Bi3B5O12 in Pnma, interstitial H, in the growth that favours it most | r2SCAN+rVV10 with HSE06 band edges | formation energy with Fermi level at valence band top (charge +1): -1.88 eV | formation energy with Fermi level at valence band top (charge -1): 4.31 eV
ordered Mg0.5Zn0.5O in No. 123, +1% strain applied along the [110] axis | SCAN+rVV10 | volume: 9.5 Å³ per atom
RhSbS in No. 198 | r2SCAN+D4 | density: 7.72 g/cm³ | energy above competing phases: -136 meV/atom [experimental value: density 7.79 g/cm³ (pyrite type, 298 K, ordered, X-ray density)]
ordered In0.5Al0.5As0.25Sb0.75 in No. 25 | evGW0@r2SCAN | theoretical smallest direct gap: 1.124 eV
CaYCuTeSe2 in Cmcm, Cr on Cu's site | HSE06 | transition level above valence band (+1/0): 0.29 eV | transition level below conduction band (+1/0): 1.17 eV
RaVS3 in Cmc21 | r2SCAN (remark: the magnetic order is undecided) | net magnetic moment: 0.20 μB per atom
Ca4PrO(BO3)3 in Cm, on the r2SCAN+rVV10 structure | r2SCAN | electronic permittivity: 3.06
manganese boride (MnB4) in No. 58 | r2SCAN with spin–orbit coupling | orbital moments (spins along c, Mn): 0.000 μB
barium yttrium oxide (Ba2Y2O5) in No. 12, p-type conduction | HSE06 with spin–orbit coupling | Seebeck coefficient at 900 K (doping 1e+18 per cm³): 753 μV/K | Seebeck coefficient at 900 K (doping 1e+19 per cm³): 555 μV/K | Seebeck coefficient at 900 K (doping 1e+20 per cm³): 358 μV/K | Seebeck coefficient at 900 K (doping 1e+21 per cm³): 170 μV/K
potassium silver copper chloride (K2AgCuCl4) in No. 74 | r2SCAN+rVV10 | distance to the next valence band: 0.00 eV
CsCl-type PdLi in No. 221 | r2SCAN | shear modulus: 31.5 GPa | Young's modulus: 83.8 GPa | Poisson ratio: 0.33 | density: 7.26 g/cm³ | hydrostatic bulk modulus: 82.1 GPa | universal anisotropy index: 0.90
Mg3V4P6O24 in No. 2 | r2SCAN+U | energy above hull: 0.0 meV/atom | density: 3.45 g/cm³
ordered SrBa0.5Ca1.5NSb in No. 69 | PET-OMat-S (machine-learned potential) | volume: 26.8 Å³ per atom
cubic SnCsBr3, p-type conduction | r2SCAN with spin–orbit coupling (remark: The undoped crystal's own electrons and holes change the coefficient by 10 μV/K or more up to 10¹⁸ per cm³ at 600 K and up to 10¹⁸ at 900 K, and the second set's often at heavier doping and lower temperature too. Those values hang on the gap, and on giving electrons and holes the same relaxation time. r2SCAN usually makes a gap too narrow. HSE06 gives these bands a gap of 0.34 eV) | highest power factor over relaxation time (with a coefficient of at least 100 microvolt per K, 600 K): 2.1 ×10¹⁰ W/(m K² s) | highest power factor over relaxation time (with a coefficient of at least 100 microvolt per K, 900 K): 4.5 ×10¹⁰ W/(m K² s)
L12 Al3Sc, p-type conduction | HSE06 with spin–orbit coupling | Seebeck coefficient at 300 K (doping 1e+18 per cm³): 1 μV/K | Seebeck coefficient at 300 K (doping 1e+19 per cm³): 1 μV/K | Seebeck coefficient at 300 K (doping 1e+20 per cm³): 1 μV/K | Seebeck coefficient at 300 K (doping 1e+21 per cm³): 0 μV/K
MoSeS in No. 187, Se self-interstitial (Se_i), under the most favorable growth conditions for the defect | r2SCAN+rVV10 with HSE06 band edges (remark: further charges may be stable) | formation energy with Fermi level at valence band top (charge -1): 5.00 eV | formation energy with Fermi level at valence band top (charge -2): 6.36 eV
Cd2ZnTe3 in Cc | r2SCAN | electronic permittivity by r2SCAN: 7.65
lanthanum cobalt ruthenium silicide (La4CoRu3Si4) in No. 115 | r2SCAN | plasma frequency: 2.60 eV | rms Fermi velocity: 2.93 ×10⁵ m/s | resistivity times mean free path: 23.1 ×10⁻¹⁶ Ω m² | lowest plasma frequency: 2.45 eV | highest plasma frequency: 2.87 eV | resistivity times mean free path along best axis: 19.7 ×10⁻¹⁶ Ω m²
Rb2CsNbO4 in I-42m | PBEsol | static dielectric constant: 7.8
rubidium bismuth chromium chloride (RbBiCrCl6) in No. 5 | r2SCAN+U+rVV10 | energy above hull: 51 meV/atom | density: 3.29 g/cm³ | formation energy with spin-orbit coupling: -1.412 eV/atom
Cs2LiInCl6 in P-3m1 | r2SCAN | volume: 29.1 Å³ per atom [experimental value: Cs2LiInCl6 (R-3m): volume 28.02 Å³/atom (diffraction)]
ZnB4N4 in No. 164 | r2SCAN+rVV10 | density: 3.13 g/cm³ | energy above competing phases: 17 meV/atom | cohesive energy: 6.36 eV/atom | states at Fermi level: 0.03 per eV per atom
CrHfNbO6 in P42nm | r2SCAN+U | rms displacement at 298 K (Cr, c): 0.052 Å | rms displacement at 298 K (Cr, perpendicular to c): 0.057 Å | rms displacement at 298 K (Hf, c): 0.056 Å | rms displacement at 298 K (Hf, perpendicular to c): 0.070 Å | rms displacement at 298 K (Nb, c): 0.055 Å | rms displacement at 298 K (Nb, perpendicular to c): 0.066 Å
lanthanum nickel boride (LaNi2B2) in No. 15 | PBEsol | lowest optical phonon at the zone centre (negative if imaginary): 107.3 cm⁻¹ | electron-phonon coupling constant λ: 0.518 | electrons' mean free path at 300 K: 3.355 nm